compound  space group  system  functional  remark  theoretical bandgap energy [eV]  experiment
C10H6O6  C2/c  pressure: 1.5 GPa  evGW0@r2SCAN  -  4.80  -
Pb4STe3  C2/m  -  HSE06 hybrid DFT  -  1.13  -
Pd2Co2TiHf2As4  Pm  -  HSE06 hybrid DFT  -  0.00  -
PbThTeO6  P212121  -  HSE06 hybrid DFT  -  4.09  -
GaInB2P4  P1  -  GGA-PBEsol  -  0.21  -
MoRh2O6  P42/mnm  (001) surface, 4.5 Å thick film  HSE06 hybrid DFT  doubtful  1.24  -
C26H24N6O4  P-1  -  HSE06 hybrid DFT  -  3.02  -
SrCaTiO4  Cmcm  -  HSE06 hybrid DFT  -  3.47  -
Hf2NbBi  P4/mmm  on the lattice of Hf2NbSb  HSE06 hybrid DFT  -  0.00  -
SrKGeO3F  P-6m2  -  HSE06@PBE  -  4.47  -
Ga2MgSe4  Fd-3m  using the MgSc2Se4 cell parameters  HSE06 hybrid DFT  -  1.19  unstrained Ga2MgSe4 (defect chalcopyrite-like, tetragonal, I-4): band gap 2.96 eV (powder, 300 K, UV-Vis-NIR diffuse reflectance)
Bi3Sr10Sb3  P-62m  -  HSE06 hybrid DFT  -  0.00  -